When zinc hexafluorostannate (space group Fm3̄m) is calculated with r2SCAN, the V/N is 15.7 Å^3/atom. As measured, ZnSnF6 (R-3) has a volume of 13.55 Å³/atom (diffraction).

We ran r²SCAN+rVV10 on La6MoO12 (space group R-3) and found that its V/N is 15.8 Å^3/atom.